{"formula": "orthorhombic dicalcium cuprate (Ca2CuO3)", "sg": "Immm", "xc": "mBEEF", "density of states within about 0.2 eV of the Fermi level [states/eV per atom]": 0.115}
{"formula": "HfNb3CN3", "sg": "Pm-3m", "xc": "DFT (PBEsol)", "density of states within about 0.2 eV of the Fermi level [states/eV per atom]": 0.456, "shear modulus (Hill average) [GPa]": 170.8, "Young's modulus (Hill average) [GPa]": 435.2, "elastic constant C11 [GPa]": 670.9, "elastic constant C12 [GPa]": 145.1, "elastic constant C44 [GPa]": 127.2}
{"formula": "orthorhombic VCu", "sg": "Cmmm", "case": "on the lattice of VIr", "xc": "BEEF-vdW", "density of states within about 0.2 eV of the Fermi level [states/eV per atom]": 1.355, "mean Fermi velocity [10⁵ m/s]": 1.829}
{"formula": "tetragonal Ti3Cu4", "sg": "I4/mmm", "experimental value": "ordered moment 0.17 μB (single crystal, for Ti, 5 K, single-crystal neutron diffraction)", "xc": "HISS", "density of states within about 0.2 eV of the Fermi level [states/eV per atom]": 0.305, "spin polarisation near the Fermi level [%]": 4.88, "largest spin moment on one atom [μB]": 0.693}
{"formula": "orthorhombic MgRuZn", "sg": "Imma", "xc": "optB86b-vdW", "density of states within about 0.2 eV of the Fermi level [states/eV per atom]": 0.494}
{"formula": "TiS", "sg": "P63/mmc", "xc": "r2SCAN meta-GGA", "remark": "doubtful: the average over energy may be far from the value at the Fermi level itself, and can even change the other way", "density of states within about 0.2 eV of the Fermi level [states/eV per atom]": 0.618}
{"formula": "trigonal HfV3Ga2C2", "sg": "P3m1", "xc": "HSE06 hybrid DFT", "density of states within about 0.2 eV of the Fermi level [states/eV per atom]": 0.355}
{"formula": "cubic SrVS3", "sg": "Pm-3m", "case": "on the lattice of SrSiS3", "xc": "DFT (PBEsol)", "density of states within about 0.2 eV of the Fermi level [states/eV per atom]": 0.573, "spin polarisation near the Fermi level [%]": 7.15, "shear modulus (Hill average) [GPa]": 28.09, "Young's modulus (Hill average) [GPa]": 76.19, "elastic constant C11 [GPa]": 115.1, "elastic constant C12 [GPa]": 74.81}
{"formula": "HfCu3", "sg": "Pm-3m", "xc": "rSCAN", "density of states within about 0.2 eV of the Fermi level [states/eV per atom]": 0.930, "mean Fermi velocity [10⁵ m/s]": 3.736}
{"formula": "tetragonal Zr6WPd", "sg": "I4/mmm", "xc": "DFT (PBEsol)", "density of states within about 0.2 eV of the Fermi level [states/eV per atom]": 1.155, "shear modulus (Hill average) [GPa]": 43.56, "Young's modulus (Hill average) [GPa]": 116.5, "elastic constant C11 [GPa]": 179.4, "elastic constant C12 [GPa]": 95.95, "elastic constant C13 [GPa]": 95.59}
{"formula": "orthorhombic FeCoNi", "sg": "Amm2", "xc": "DFT (PBEsol)", "density of states within about 0.2 eV of the Fermi level [states/eV per atom]": 0.945, "spin polarisation near the Fermi level [%]": -63.28, "largest spin moment on one atom [μB]": 2.565}
{"formula": "tetragonal NbGa3", "sg": "I4/mmm", "case": "+0.8% uniaxial strain along [001]", "xc": "r2SCAN+rVV10", "density of states within about 0.2 eV of the Fermi level [states/eV per atom]": 0.137, "energy relative to the unstrained cell [meV/atom]": 0.756, "uniaxial stress, positive in tension [GPa]": 2.047}
{"formula": "hexagonal Zn3Si", "sg": "P63/mmc", "xc": "HSE12s", "density of states within about 0.2 eV of the Fermi level [states/eV per atom]": 0.334}
{"formula": "tetragonal AuPd2In", "sg": "P4/mmm", "xc": "r2SCAN meta-GGA", "density of states within about 0.2 eV of the Fermi level [states/eV per atom]": 0.186, "mean Fermi velocity [10⁵ m/s]": 6.420, "Drude plasma energy (mean over directions) [eV]": 4.011, "Drude plasma energy (in the basal plane) [eV]": 3.642, "Drude plasma energy (along c) [eV]": 4.661, "resistivity times mean free path, ρλ (mean over directions) [10⁻¹⁶ Ω m²]": 24.29}
{"formula": "cubic Cu2MnGa", "sg": "Fm-3m", "xc": "WC", "density of states within about 0.2 eV of the Fermi level [states/eV per atom]": 0.332, "mean Fermi velocity [10⁵ m/s]": 7.469, "spin polarisation near the Fermi level [%]": 1.49, "largest spin moment on one atom [μB]": 3.337}
{"formula": "trigonal AgCu2Al2", "sg": "P3m1", "xc": "TASK", "density of states within about 0.2 eV of the Fermi level [states/eV per atom]": 0.216}
{"formula": "NiAuIn4", "sg": "P4/mmm", "xc": "LAK", "density of states within about 0.2 eV of the Fermi level [states/eV per atom]": 0.363}
{"formula": "FeCl2F6", "sg": "R-3", "case": "at 3 GPa", "xc": "rev-vdW-DF2", "density of states within about 0.2 eV of the Fermi level [states/eV per atom]": 0.543, "spin polarisation near the Fermi level [%]": 95.46, "largest spin moment on one atom [μB]": 2.193}
{"formula": "monoclinic PdNb2S4Se2", "sg": "C2/m", "case": "+1% uniaxial strain along [010], other dimensions held", "xc": "vdW-DF-cx", "density of states within about 0.2 eV of the Fermi level [states/eV per atom]": 0.172}
{"formula": "Nb2AlC", "sg": "R3m", "case": "on the lattice of Nb2GaC", "xc": "rSCAN", "density of states within about 0.2 eV of the Fermi level [states/eV per atom]": 0.370, "mean Fermi velocity [10⁵ m/s]": 5.077}
{"formula": "hexagonal SrPt5", "sg": "P6/mmm", "case": "-2.4% biaxial strain in the (10-10) plane", "xc": "r2SCAN meta-GGA", "density of states within about 0.2 eV of the Fermi level [states/eV per atom]": 0.529, "energy relative to the unstrained cell [meV/atom]": 21.15, "mean in-plane stress, positive in tension [GPa]": -7.921}
{"formula": "Ti2BiAs", "sg": "R-3m", "xc": "DFT (PBEsol)", "density of states within about 0.2 eV of the Fermi level [states/eV per atom]": 0.646, "mean Fermi velocity [10⁵ m/s]": 2.572, "shear modulus (Hill average) [GPa]": 49.83, "Young's modulus (Hill average) [GPa]": 128.4, "elastic constant C11 [GPa]": 156.9, "elastic constant C12 [GPa]": 64.49}
{"formula": "orthorhombic MgCdZn", "sg": "Imma", "xc": "HSE06 hybrid DFT", "density of states within about 0.2 eV of the Fermi level [states/eV per atom]": 0.240}
{"formula": "ZrV2N", "sg": "P4/nmm", "xc": "HSE06 hybrid DFT", "density of states within about 0.2 eV of the Fermi level [states/eV per atom]": 0.686}
{"formula": "trigonal Ti6O", "sg": "P-31m", "case": "+1% uniaxial strain along [0001]", "xc": "r2SCAN+rVV10", "density of states within about 0.2 eV of the Fermi level [states/eV per atom]": 0.703}
{"formula": "rhombohedral tungsten diboride (WB2)", "sg": "R-3m", "xc": "revTPSS", "density of states within about 0.2 eV of the Fermi level [states/eV per atom]": 0.296}
{"formula": "Zn5Cu4", "sg": "I4/mmm", "xc": "DFT (PBEsol)", "density of states within about 0.2 eV of the Fermi level [states/eV per atom]": 0.219}
{"formula": "HfTa2NbC4", "sg": "Pmmm", "xc": "DFT (PBEsol)", "density of states within about 0.2 eV of the Fermi level [states/eV per atom]": 0.311, "shear modulus (Hill average) [GPa]": 228.3, "Young's modulus (Hill average) [GPa]": 551.5, "Poisson's ratio (Hill average)": 0.208, "longitudinal speed of sound in a polycrystal [km/s]": 7.011, "transverse speed of sound in a polycrystal [km/s]": 4.259}
{"formula": "Au2AgZn", "sg": "Fm-3m", "case": "at 16 GPa", "xc": "WC", "density of states within about 0.2 eV of the Fermi level [states/eV per atom]": 0.248, "mean Fermi velocity [10⁵ m/s]": 14.57}
{"formula": "trigonal HfTiNbN3", "sg": "P3m1", "xc": "BLYP", "density of states within about 0.2 eV of the Fermi level [states/eV per atom]": 0.393}
{"formula": "tetragonal CuPt4", "sg": "I4/m", "xc": "r2SCAN meta-GGA", "density of states within about 0.2 eV of the Fermi level [states/eV per atom]": 1.172}
{"formula": "cubic Li2CaGe", "sg": "Fm-3m", "case": "(110)-oriented surface, 13.9 Å film", "xc": "SCAN+rVV10", "density of states within about 0.2 eV of the Fermi level [states/eV per atom]": 0.077}